harmonic phonons in HSE06 (as a correction to r2SCAN's) predicts that byströmite (magnesium antimonate) (MgSb2O6) (element: O) has a ratio of the lowest phonon gap's upper edge to its lower (1 if there is no gap) by HSE06 of 1.06, a zero-point energy by HSE06 of 78.4 meV per atom, a vibrational entropy at 298 K by HSE06 of 136.8 J/(mol K), a harmonic heat capacity at 298 K by HSE06 of 158.4 J/(mol K), a mean frequency of O's phonons by HSE06 of 494 cm⁻¹ and a mean force constant of O by HSE06 of 265 N/m. Measurements on MgSb2O6 (P42/mnm) find a standard entropy of 139.3 J/(mol K) (bystromite (tetragonal), powder, 298 K, relaxation calorimetry). harmonic phonons in HSE06 (as a correction to r2SCAN's) gives K2NaGaP2 (Ibam) a ratio of the lowest phonon gap's upper edge to its lower (1 if there is no gap) by HSE06 of 1.04, a zero-point energy by HSE06 of 30.7 meV per atom, a vibrational entropy at 298 K by HSE06 of 206.4 J/(mol K) and a harmonic heat capacity at 298 K by HSE06 of 140.4 J/(mol K). harmonic phonons in HSE06 (as a correction to r2SCAN's) gives CuSc3O5 (C2/c) (element: Cu) a ratio of the lowest phonon gap's upper edge to its lower (1 if there is no gap) by HSE06 of 1, a zero-point energy by HSE06 of 65.5 meV per atom, a vibrational entropy at 298 K by HSE06 of 163.8 J/(mol K), a harmonic heat capacity at 298 K by HSE06 of 173.7 J/(mol K), a mean frequency of Cu's vibrations by HSE06 of 147 cm⁻¹ and a mean force constant of Cu by HSE06 of 115 N/m. harmonic phonons in HSE06 (as a correction to r2SCAN's) predicts that PaNbO5 (Pbcm) (element: O) has a ratio of the lowest phonon gap's upper edge to its lower (1 if there is no gap) by HSE06 of 1, a zero-point energy by HSE06 of 64.2 meV per atom, a vibrational entropy at 298 K by HSE06 of 146.3 J/(mol K), a harmonic heat capacity at 298 K by HSE06 of 136.5 J/(mol K), a mean frequency of O's phonons by HSE06 of 400 cm⁻¹ and a mean force constant of O by HSE06 of 200 N/m.